First-principles data

| Crystal | Space group | Theory | Enthalpy of formation [eV atom⁻¹] | experiment |
|---|---|---|---|---|
| Cs2TcI5Cl | I4mm | r2SCAN+rVV10 | -1.12 | - |
| RaFe2CmO5 | P4/mmm | r2SCAN+U | -2.46 | - |
| FeSi-type OsSi | P213 | r2SCAN+D4 | -0.40 | formation enthalpy -65.2 kJ/mol (298 K) |
| LaPtP | P-6m2 | HSE06 hybrid DFT | -1.59 | - |
| CdGaAlSSe3 | P1 | PET-MAD-S 1.6+D3(BJ) (machine-learned potential) | -0.91 | - |
| TaNiGa | F-43m | PET-OMat-S (machine-learned potential) | -0.33 | - |
| KSbO2 | C2/c | r2SCAN meta-GGA | -1.65 | - |
| Ir2Ga2Sn | P-3m1 | DFT (PBEsol) | -0.24 | - |
| LiZnAlF6 | P-31c | r2SCAN meta-GGA | -3.26 | - |
| IrCo2CuAl4 | R-3m | MACE-MPA-0 (machine-learned potential) | -0.58 | - |
| ZrTiGe | P-62m | r2SCAN meta-GGA | -0.82 | - |
| EuF2 | Fm-3m | B3LYP | -4.14 | formation enthalpy -1188 kJ/mol (298 K, Knudsen effusion with gas dissociation energy) |